Computed values

GGA-PBEsol predicts that HgGeSe (1 0 0) (Pmn2₁, orthorhombic) (t_film = 7.8 Å) has a surface EA of 4.20 eV.
r²SCAN predicts that the Ti-V-Ru compound TiV₄Ru₅ (P4/mmm, tetragonal) has an imaginary part of the dielectric constant due to interband transitions at 0.5 eV of 98, an imaginary part of the dielectric constant due to interband transitions at 0.75 eV of 46, an imaginary part of the dielectric constant due to interband transitions at 1 eV of 29, an imaginary part of the dielectric constant due to interband transitions at 1.25 eV of 26, an imaginary part of the dielectric constant due to interband transitions at 1.5 eV of 29 and an imaginary part of the dielectric constant due to interband transitions at 2 eV of 34.
r²SCAN predicts that melt-quenched amorphous FeTa (remark: a learned potential made the glass) has a phonon heat capacity Cv(100 K) in the harmonic approximation of 0.138 J g⁻¹ K⁻¹, a phonon heat capacity Cv(150 K) in the harmonic approximation of 0.171 J g⁻¹ K⁻¹, a phonon heat capacity Cv(200 K) in the harmonic approximation of 0.186 J g⁻¹ K⁻¹, a phonon heat capacity Cv(250 K) in the harmonic approximation of 0.194 J g⁻¹ K⁻¹, a phonon heat capacity Cv(300 K) in the harmonic approximation of 0.199 J g⁻¹ K⁻¹ and a phonon heat capacity Cv(400 K) in the harmonic approximation of 0.204 J g⁻¹ K⁻¹.
r²SCAN predicts that silver hexacyanocobaltate (0001) (P3̄1m, trigonal) (terminated by a half-occupied layer of Ag over 3 N, from the bulk band edges) has a valence band maximum below the vacuum level of 6.78 eV.
r²SCAN+rVV10 gives glassy Te-Ge-Sb (37 at.% Ge and 14 at.% Sb, balance Te) (remark: a learned potential made the glass) a mass density of 5.61 g/cm3.
r²SCAN+U predicts that the lithium manganese fluoride LiMnF₃ (Pnma, orthorhombic) has a maximum local moment m_max of 4.25 Bohr magnetons, a μ_0M_s of 0.00 T and an energetic preference for ferromagnetism over the lowest-lying alternative ordering of -9 meV per magnetic atom.
GGA-PBEsol gives the Ti-Ta-W-Mo compound TiTaWMo (Pmmm, orthorhombic) a wavenumber of the lowest-lying optical phonon at the Brillouin zone centre (negative if imaginary) of 125.3 cm^-1, an electron-phonon coupling parameter of 0.776 and an electronic mean free path ℓ at 300 K of 4.191 nm.
r²SCAN predicts that fluorite-type plutonium dihydride has a 400–700 nm absorption cross section per volume of a sphere in water in the small-particle limit of 21 μm²/μm³ and a 700–1350 nm absorption cross section per volume of a sphere in water in the small-particle limit of 6.0 μm²/μm³.
r²SCAN gives Zr₆Ga₃C₂N (C2/m, monoclinic) an elastic tensor component C11 of 280 GPa, an elastic tensor component C12 of 68.0 GPa, an elastic tensor component C13 of 83.0 GPa, an elastic tensor component C22 of 280 GPa, an elastic tensor component C23 of 84.1 GPa and an elastic tensor component C33 of 226 GPa.
HSE predicts that a random solid solution of Cd₀.₃₆₇Mg₀.₆₃₃CN₂ (R3̄m, rhombohedral) has a calculated Eg (with SOC) of 4.21 eV.
r²SCAN+rVV10 gives CsAsSe3 (P21) an electron effective mass mn* (density of states) of 1.1 m_0, a Nc at 300 K of 2.8e+19 cm^-3, a CB1–CB2 separation of 0.30 eV, a hole effective mass of 2.0 m_0, a hole DOS effective mass of 3.2 m_0 and a valence-band effective DOS at 300 K of 1.4e+20 cm^-3.
r²SCAN predicts that MgIn2Sn6 (C2/m) has an In 5s contribution to N(EF) in states per eV per In atom of 0.007, an In 5p contribution to N(EF) in states per eV per In atom of 0.028, a Sn 5s contribution to N(EF) in states per eV per Sn atom of 0.007 and a Sn 5p contribution to N(EF) in states per eV per Sn atom of 0.043.
r²SCAN predicts that ω-RhCu₂Al₇ has an E_form of -0.40 eV per atom.
HSE gives CdGaAsS (R3m, rhombohedral) a calculated minimum vertical gap between the valence and conduction bands of 1.39 eV and a calculated Eg (with SOC) of 1.29 eV.
r²SCAN gives the barium yttrium aluminum oxide Ba₃YAl₂O₈ (P2/c, monoclinic) a hull distance of 64 meV atom⁻¹, a cohesion energy of 6.02 eV per atom and a ρ of 5.10 g/cm3.
r²SCAN gives Ca4Rh (I41/amd) a worst-axis ρ0λ of 33.2 ×10⁻¹⁶ Ω m².
r²SCAN gives the nickel zinc arsenide Ni₅Zn₂As (I4/mmm, tetragonal) a compression modulus of 184 GPa.
r²SCAN+U+rVV10 predicts that the potassium vanadium chloride K₂VCl₆ (Immm, orthorhombic) has a mean V spin magnetic moment including the spin polarization it induces of 1 Bohr magnetons.
r²SCAN gives the platinum cadmium silicide Pt₂CdSi (Pmmn, orthorhombic) a DOS at EF with SOC of 0.29 per eV per atom.
r²SCAN predicts that RbK₂OCl (P4/mbm, tetragonal) has a strong optical absorption onset E_onset at 10 μm⁻¹ of 4.216 eV, a reflectance at 589 nm of 6.847 %, an index of refraction at 589 nm of 1.703, a k at 589 nm of 0.083, an index of refraction at 193 nm of 1.651 and a k at 193 nm of 0.368.
DFT-LDA predicts that HfZrGe₂O₈ (I4̄, tetragonal) has a compression modulus of 249 GPa.
r²SCAN+rVV10 predicts that the cobalt gold antimonide Co₃AuSb₁₂ (R3̄, rhombohedral) has a principal EFG component Vzz at the Co site of -1.81 ×10²¹ V/m², a Co-site field-gradient asymmetry parameter of 0.94, an absolute value of eQV_zz/h at the cobalt nucleus of 18.4 MHz and a highest Co NQR frequency of 3.57 MHz.
r²SCAN predicts that Ag₄B₉Se₉ (P1̄, triclinic) has a conduction-band effective mass of 0.48 m_0.
r²SCAN+U gives Na2MnCr2O6 (C2/m) a magnetic moment per atom of 0.27 Bohr magnetons per atom.
HSE06 with spin–orbit coupling predicts that positive charge carriers (holes) in SbS₂ (C2/m, monoclinic) has a (PF/τ)_max (300 K) of 16 ×10¹⁰ W/(m K² s), a (PF/τ)_max (600 K) of 41 ×10¹⁰ W/(m K² s) and a (PF/τ)_max (900 K) of 62 ×10¹⁰ W/(m K² s).
Measurements on SiB6 (Pm-3m) find a volume of 10.06 Å³/atom (diffraction). r²SCAN predicts that silicon hexaboride (R3̄m, rhombohedral) has an average volume per atom of 9.2 Å³ per atom.
r²SCAN gives the potassium copper oxide KCuO (I4/mmm, tetragonal) a maximum polar LO phonon wavenumber of 639 cm^-1.
r²SCAN shifted to the HSE06 gap with spin–orbit coupling gives the lithium scandium iodide LiScI₄ (C2/m, monoclinic) a calculated absorption onset relative to the band gap of 0.11 eV, a photon energy hν at the 10 per micron onset of direct absorption of 3.21 eV, a 589 nm absorption coefficient due to k-conserving transitions of 0.00 per μm and a limiting efficiency of a 0.5-micrometre-thick solar cell based on the direct absorption spectrum of 12.3 %.
r²SCAN gives AcZnSbO₅ (C2/c, monoclinic) a hull distance of 6 meV atom⁻¹, a cohesion energy of 5.07 eV per atom, a ρ of 7.38 g/cm3 and a heat of formation with spin-orbit effects included of -2.343 eV per atom.
HSE predicts that the gadolinium aluminum oxide Gd₄Al₄O₁₁ (P1, triclinic) has a calculated minimum vertical gap between the valence and conduction bands of 2.65 eV.
r²SCAN+rVV10 predicts that the thallium indium protactinium bromide TlIn₂PaBr₈ (P2/m, monoclinic) has a hull distance of 90 meV atom⁻¹, a cohesion energy of 3.34 eV per atom, a ρ of 4.62 g/cm3 and a heat of formation with spin-orbit effects included of -1.136 eV per atom.
r²SCAN gives potassium strontium carbonate fluoride (P6̄m2, hexagonal) an E_form of -2.60 eV per atom.